AlIn<sub>3</sub>P<sub>2</sub>As<sub>2</sub> (R3m), constrained to the Ga<sub>3</sub>AlP<sub>2</sub>As<sub>2</sub> lattice by DFT-PBEsol → theoretical band gap E<sub>g</sub> 0.8 eV
Ti<sub>3</sub>Sc (Pmmn), (001) facet, t<sub>film</sub> = 20.9 Å by DFT-r2SCAN → theoretical band gap E<sub>g</sub> 0.0 eV
anti-ThCr2Si2-type BiCe2O2 (I4/mmm, no. 139) by DFT-r2SCAN → theoretical band gap E<sub>g</sub> 0.0 eV
BaTeSe<sub>2</sub> (P4mm), ε<sub>biax</sub> = -1% in the (001) plane by LAK → theoretical band gap E<sub>g</sub> 0.0 eV
GaAlS<sub>2</sub>Te (Cm) by DFT-HSE06 → theoretical band gap E<sub>g</sub> 0.7 eV
HfLa<sub>2</sub>MgO<sub>6</sub> (R-3) by r2SCAN-L → theoretical band gap E<sub>g</sub> 4.5 eV
Ag12Al5Ga (P-62m) by DFT-r2SCAN → theoretical band gap E<sub>g</sub> 0.0 eV
NbTiZr<sub>2</sub>N<sub>4</sub> (P4mm), (110) facet, t<sub>film</sub> = 8.9 Å by DFT-r2SCAN → theoretical band gap E<sub>g</sub> 0.0 eV
Zn<sub>2</sub>Sr, thin (10-11)-oriented layer, ~14 Å thick, outermost Sr replaced by Ca by HISS → theoretical band gap E<sub>g</sub> 0.0 eV
molybdenum phosphide (I4<sub>1</sub>md), (110) facet, t<sub>film</sub> = 5.6 Å by DFT-HSE06 → theoretical band gap E<sub>g</sub> 0.0 eV; vs measured: bulk MoP (P-6m2): band gap = 0 eV (a metal, no gap)
RuAg<sub>2</sub>TlCl<sub>6</sub> (R-3) by DFT-HSE06 → theoretical band gap E<sub>g</sub> 1.8 eV
GaZnAgTe<sub>3</sub> (Cm) by AM05 (remark: doubtful: the gap is so narrow that the bands may be crossed or inverted) → theoretical band gap E<sub>g</sub> 0.1 eV
Ga<sub>3</sub>PdY<sub>3</sub>Ge<sub>2</sub> (P-62m) by DFT-r2SCAN → theoretical band gap E<sub>g</sub> 0.0 eV
barium (Im-3m) by DFT-HSE06 → theoretical band gap E<sub>g</sub> 0.0 eV; vs measured: band gap = 0 eV (a metal, no gap)
Au<sub>4</sub>RbKCs<sub>2</sub>Se<sub>4</sub> (Imm2) by DFT-PBEsol → theoretical band gap E<sub>g</sub> 1.6 eV
ThTeSe (Pnma) by DFT-HSE06 → theoretical band gap E<sub>g</sub> 0.5 eV
lanthanum tantalate (C2/c) by DFT-HSE06 → theoretical band gap E<sub>g</sub> 5.7 eV
Zr3SnC2 (P63/mmc) by DFT-HSE06 → theoretical band gap E<sub>g</sub> 0.0 eV
SnZnRb<sub>2</sub>Te<sub>4</sub> (I-42m), uniaxially strained by -1% along [001] by DFT (LDA) → theoretical band gap E<sub>g</sub> 0.8 eV
YLa<sub>2</sub>O<sub>3</sub> (P-3m1) by DFT-HSE06 → theoretical band gap E<sub>g</sub> 0.0 eV
YAgSeS (P3m1), -0.5% biaxial strain in the (0001) plane by MS-B86bl → theoretical band gap E<sub>g</sub> 2.0 eV
C<sub>8</sub>H<sub>12</sub>N<sub>2</sub>O<sub>2</sub> (P2<sub>1</sub>/c) by r2SCAN+rVV10 → theoretical band gap E<sub>g</sub> 2.6 eV
1T-vanadium disulfide, under 1.5 GPa by HSE06+D3(BJ) → theoretical band gap E<sub>g</sub> 0.0 eV
yttrium disulfide (Pnma) by DFT-HSE06 → theoretical band gap E<sub>g</sub> 1.0 eV
Pd<sub>2</sub>B (Pnnm) by DFT-PBEsol → theoretical band gap E<sub>g</sub> 0.0 eV
GaMg<sub>8</sub> (I4/mmm) by DFT-r2SCAN → theoretical band gap E<sub>g</sub> 0.0 eV
Zr<sub>3</sub>ScN<sub>5</sub> (P6<sub>3</sub>/mmc) by DFT-r2SCAN → theoretical band gap E<sub>g</sub> 0.8 eV
CoNb (Pmma) by DFT-PBEsol → theoretical band gap E<sub>g</sub> 0.0 eV
Cu2HgGeSeTe3 (Cm) by DFT-HSE06 (remark: doubtful) → theoretical band gap E<sub>g</sub> 0.3 eV
Bi<sub>2</sub>Mg<sub>2</sub>Ca (P-3m1) by r2SCAN+rVV10 → theoretical band gap E<sub>g</sub> 1.1 eV
In<sub>2</sub>Ba<sub>3</sub>As<sub>2</sub>P<sub>2</sub> (Cm), ε<sub>biax</sub> = -1.5% in the (001) plane by DFT-PBEsol → theoretical band gap E<sub>g</sub> 0.0 eV
SnGa<sub>4</sub>Pd<sub>3</sub>Ba<sub>2</sub> (P-4m2) by DFT-r2SCAN → theoretical band gap E<sub>g</sub> 0.0 eV